DFT results

trigonal CuAmSe₂ (space group P3m1, no. 156) / r2SCAN / plasma energy: 2.56 eV / Fermi velocity vF (rms): 2.90 ×10⁵ m/s / product of resistivity and mean free path: 23.0 ×10⁻¹⁶ Ω m² / smallest intraband plasma frequency: 1.92 eV / plasma frequency along the direction where it is highest: 2.83 eV / product of bulk resistivity and mean free path (ρ0λ) along the optimal axis: 19.7 ×10⁻¹⁶ Ω m²
ZnTa4S8 (space group F-43m) / r2SCAN / Bader volume averaged over Zn sites: 13.2 Å^3 / Bader volume averaged over Ta sites: 12.8 Å^3 / Bader volume averaged over S sites: 23.1 Å^3
tetragonal CuIn₂PS₂ (space group I-4m2, no. 119) / r2SCAN / calculated density: 4.74 g/cc / formation energy ΔEcp relative to the most competing phases: 16 meV/atom / atomisation energy per atom: 3.53 eV per atom
orthorhombic Al₂W₃O₁₂ (space group Pbcn, no. 60) / r2SCAN+U / calculated density: 5.05 g/cc / formation energy ΔEcp relative to the most competing phases: 20 meV/atom; vs observed: density = 5080 kg/m³
triclinic Bi₂MnF₁₂ (space group P1, no. 1) / r2SCAN+U / average QTAIM charge of Bi: 2.66 e / average QTAIM charge of Mn: 2.28 e / average QTAIM charge of F: -0.63 e
Sc5Co4Sn (space group P4/mmm), (110) surface, 8.7 Å film / HSE12s / theoretical band gap: 0.0 eV
delafossite AgInO₂ / HSE06+D3 / theoretical band gap: 1.7 eV; vs observed: band gap = 2.1 eV (3-layer polytype, powder, diffuse reflectance)
monoclinic SiTe₂ (space group P2₁/c, no. 14) / r2SCAN+rVV10 / V/N: 34 A^3/atom
monoclinic GaAlTe₃ (space group Cc, no. 9), V_Ga center / r2SCAN+rVV10 with HSE06 band edges / trap level Et − Ev (0/+1): 0.29 eV / trap depth Ec − Et (0/+1): 1.11 eV / trap level Et − Ev (-1/0): 0.48 eV / trap depth Ec − Et (-1/0): 0.92 eV / trap level Et − Ev (-3/-2): 1.29 eV / trap depth Ec − Et (-3/-2): 0.11 eV
Na2Ca3B5O8(SO4)2(OH)2Cl (space group C2/c) / HSE06 / theoretical minimum direct band gap: 7.53 eV / theoretical band gap with SOC: 7.51 eV
Cu2ZnSnS4 (space group I-42m), Zn on Sn's site / r2SCAN with HSE06 band edges (remark: further charges may be stable) / no. of unpaired e⁻ (charge -1): 1 / no. of unpaired e⁻ (charge -2): 0.00
Ba2ZrGeO6 (space group P4/mmm), P4/mmm order with 33% unlike pairs / N12 / energy relative to the Fm-3m ordering: 48.89 meV/atom
Sn4Sb2AsSe (space group Fmm2) / r2SCAN+rVV10 / 4p-projected local density of states at the Fermi level per eV per selenium atom: 0.16
MnPt5Bi (space group P4/mmm) / r2SCAN / net magnetic moment μ: 0.7 μB/atom
orthorhombic Na₄AuTl (space group Fmmm, no. 69) / r2SCAN / ε2^inter(0.5 eV): 34 / ε2^inter(0.75 eV): 29 / ε2^inter(1 eV): 43 / ε2^inter(1.25 eV): 28 / ε2^inter(1.5 eV): 18 / ε2^inter(2 eV): 14
rhombohedral Cs₃SbS₃ (space group R3m, no. 160) / PET-MAD-S 1.6+D3(BJ) (machine-learned potential) / bulk modulus K: 15 GPa